CuAu2InO6 (C2/c) was studied in r2SCAN+rVV10, where its electron effective mass along a direction 2° from [101] equals 1.1 m_0, its electron effective mass along the b axis equals 1.3 m_0 and its electron mass 23° off the c-axis equals 19 m_0.
FeTl₃Cl₅ (I422) was studied in r2SCAN+U+rVV10, where its computed electronic band gap equals 2.84 eV.
Within r2SCAN meta-GGA, AlGa₂Au₄Sr (R3̄m) is found to have a CIELAB lightness L* of 85, a CIELAB a* (+ red, − green) of -1, a CIELAB b* (+ yellow, − blue) of 1 and a C*_ab of 1.
Within HSE06 hybrid DFT, N migration by the vacancy mechanism in GaN (wurtzite, charge +3) (remark: not checked against measurements) is found to have a hopping barrier ΔE_m for the shortest site-to-site jump (3.18 Å) of 2.96 eV.
Y2PdAs2 (P63mc) was studied in r2SCAN meta-GGA (remark: metallic, and in good metals electrons carry most of the heat), where its bulk-to-shear modulus ratio equals 2.13, its longitudinal sound velocity equals 4.82 km s⁻¹, its transverse elastic wave velocity v_t equals 2.59 km s⁻¹, its average sound velocity equals 2.89 km s⁻¹, its T_D equals 307 K and its minimum lattice contribution to the thermal conductivity equals 0.71 W/m-K.
Sr2IrIn6 (P-3m1) was studied in r2SCAN meta-GGA, where its average Bader volume of Sr equals 20.2 Å3, its average Bader volume of Ir equals 27.9 Å3 and its average Bader volume of In equals 27.4 Å3.
Within r2SCAN meta-GGA, Pd₈SrP₂ (C2/m) is found to have a principal EFG component V_zz at the Sr site of -2.55 ×10²¹ V/m², an EFG asymmetry parameter η at the Sr site of 0.01, an absolute value of eQV_zz/h at the strontium nucleus of 18.8 MHz, a position of the highest-frequency peak in the strontium NQR spectrum of 3.13 MHz, a principal EFG component V_zz at the P site of 2.74 ×10²¹ V/m² and an EFG asymmetry parameter η at the P site of 0.93.
Within r2SCAN meta-GGA, Mg₂CuLaSe₄ (Cmcm) is found to have an absolute value of eQV_zz/h at the copper nucleus of 5.90 MHz, a position of the highest-frequency peak in the copper NQR spectrum of 3.06 MHz, a principal EFG component V_zz at the Mg site of 0.24 ×10²¹ V/m², an EFG asymmetry parameter η at the Mg site of 0.23, an absolute value of eQV_zz/h at the magnesium nucleus of 1.17 MHz and a position of the highest-frequency peak in the magnesium NQR spectrum of 0.348 MHz.
SnCuLaSe₃ (P2₁/m) was studied in r2SCAN+rVV10, where its single-crystal elastic constant C11 equals 73.2 GPa, its single-crystal elastic constant C12 equals 39.2 GPa, its single-crystal elastic constant C13 equals 32.7 GPa, its single-crystal elastic constant C22 equals 109 GPa, its single-crystal elastic constant C23 equals 23.4 GPa and its single-crystal elastic constant C33 equals 89.2 GPa.
NaZr2(PO4)3 (R-3c) was studied in r2SCAN meta-GGA, where its Fröhlich polaron constant α of conduction electrons equals 10.3, its α_h equals 5.23, its E_b (hole polaron) equals 426 meV and its average longitudinal optical (LO) phonon energy equals 75 meV.
Within r2SCAN+rVV10 and r2SCAN, Hg₃Cs₂I₈ (Cm) is found to have a single-crystal elastic constant C46 of -2.5 GPa.
CO₂ phase III was studied in PBEsol+D3, where its cell volume per atom equals 13.1 Å³ per atom. When CO2 (Pa-3) is measured, the volume is 14.82 Å³/atom (150 K, diffraction).
FeCr₄Ta₅ (P4/mmm) was studied in r2SCAN meta-GGA, where its bulk modulus equals 210 GPa.
Within HSE06 hybrid DFT, NbAcON₂ (P4mm) is found to have a computed electronic band gap of 0.69 eV.
Within r2SCAN+rVV10 shifted to the HSE06 gap, Rb3Sm2ErS6 (C2/m) is found to have a RI (long-wavelength limit) of 2.16, an ion-clamped dielectric constant of 4.65, an index of refraction at 589 nm of 2.26, a long-wavelength birefringence of 0.095, a 589 nm birefringence of 0.120 and an Abbe number of 15.
a La₂Si₂O₇(001)/CaCrO₄(110) junction was studied in r2SCAN+rVV10 with HSE06 band edges, where its band offset VBM(film) − VBM(substrate) equals 0.444 eV and its band offset CBM(film) − CBM(substrate) equals 3.83 eV.
La₂Rh₄Ge₃Bi (P4̄m2) was studied in r2SCAN meta-GGA, where its resistivity–mean free path product along the worst axis equals 47.4 ×10⁻¹⁶ Ω m².
FeOCl (Pmmn) (geometry from r2SCAN+U with rVV10 dispersion) was studied in G0W0 from HSE06 with spin-orbit coupling, where its computed electronic band gap equals 3.95 eV. Measurements on FeOCl (Pmmn) find a band gap of 1.9 eV.
GaZnZrMg (Pmmm) was studied in r2SCAN meta-GGA, where its principal EFG component V_zz at the Ga site equals 9.25 ×10²¹ V/m², its EFG asymmetry parameter η at the Ga site equals 0.41, its absolute value of eQV_zz/h at the gallium nucleus equals 38.3 MHz and its position of the highest-frequency peak in the gallium NQR spectrum equals 19.7 MHz.
Within r2SCAN meta-GGA, the (100) surface of CdZn7S8 (F-43m) is found to have a surface formation energy of 0.72 J/m².
Within rVV10, PbCa₂I₆ (C2/m) is found to have a softest optical mode frequency at q = 0 (negative if unstable) of 22.42 cm^-1.
C₁₂H₁₈FeO₆Sn (P1̄) was studied in r2SCAN+rVV10, where its principal EFG component V_zz at the Fe site equals 14.8 ×10²¹ V/m², its EFG asymmetry parameter η at the Fe site equals 0.16, its principal EFG component V_zz at the Sn site equals -30.4 ×10²¹ V/m² and its EFG asymmetry parameter η at the Sn site equals 0.63.
Within r2SCAN meta-GGA, NaSc2PaS6 (R3) is found to have an electron effective mass for density of states calculations of 16 m_0, an effective density of states in the conduction band at room temperature of 1.6e+21 cm^-3, an energy difference between the first and second conduction bands of 0.07 eV, a valence-band hole effective mass of 2.6 m_0, a hole density-of-states effective mass of 5.9 m_0 and an effective valence band density of states (300 K) of 3.6e+20 cm^-3.
Within r2SCAN meta-GGA, Mn₅WSc₄ (P4/mmm) (ferromagnetic configuration) (remark: doubtful) is found to have a cell volume per atom of 18.2 Å³ per atom.